Simulation summary

With r2SCAN, we obtain for Ti3C2V (space group P63/mmc) a volume of 12.3 Å³ per atom. With r2SCAN, we obtain for RuNiFe2 (space group Fm-3m) a volume of 12.3 Å³ per atom. With PBEsol, we obtain for anhydrite (calcium sulphate) (space group Cmcm) ([100] axis strained uniaxially by -1.6%) a volume of 12.5 Å³ per atom. Measurements on unstrained CaSO4 (Cmcm) find a volume of 12.73 Å³/atom (diffraction). Calculations on ordered ZnS0.5Se0.5 (space group I-42d) with HSE06 yield a volume of 21.5 Å³ per atom. With LDA, we obtain for Al3Ru4Ta (space group P4/mmm) a volume of 13.5 Å³ per atom. Calculations on BaNiAlSi2 (space group Imm2) with r2SCAN yield a volume of 19.1 Å³ per atom. With r2SCAN, we obtain for Nb3CrB7 (space group Cmcm) a volume of 9.2 Å³ per atom. With r²SCAN+rVV10, we obtain for PtSr4AsO (space group I4mm) a volume of 26.6 Å³ per atom. With r2SCAN, we obtain for OsNiLuSi2 (space group I-4m2) a volume of 15.2 Å³ per atom. Calculations on B11 AuTi with r2SCAN yield a volume of 16.8 Å³ per atom. When AuTi (Pm-3m) is measured, the volume is 17.23 Å³/atom (diffraction). Calculations on CaNpO4 (space group C2/m) with r²SCAN+rVV10 yield a volume of 12.6 Å³ per atom. Calculations on BiCaO3 (space group R3) with r2SCAN yield a volume of 14.8 Å³ per atom. Calculations on PbZn2SeTe2 (space group P3m1) (at 2 GPa) with r2SCAN yield a volume of 30.0 Å³ per atom. With r2SCAN, we obtain for Au2IrY8 (space group C2/m) a volume of 26.7 Å³ per atom. With PET-OMat-S (machine-learned potential), we obtain for AlPtRuTi (space group P4mm) a volume of 14.7 Å³ per atom. With PET-MAD-S 1.6 (machine-learned potential), we obtain for TlPtBiO6 (space group P312) (+0.8% biaxial strain in the (10-10) plane) a volume of 13.3 Å³ per atom.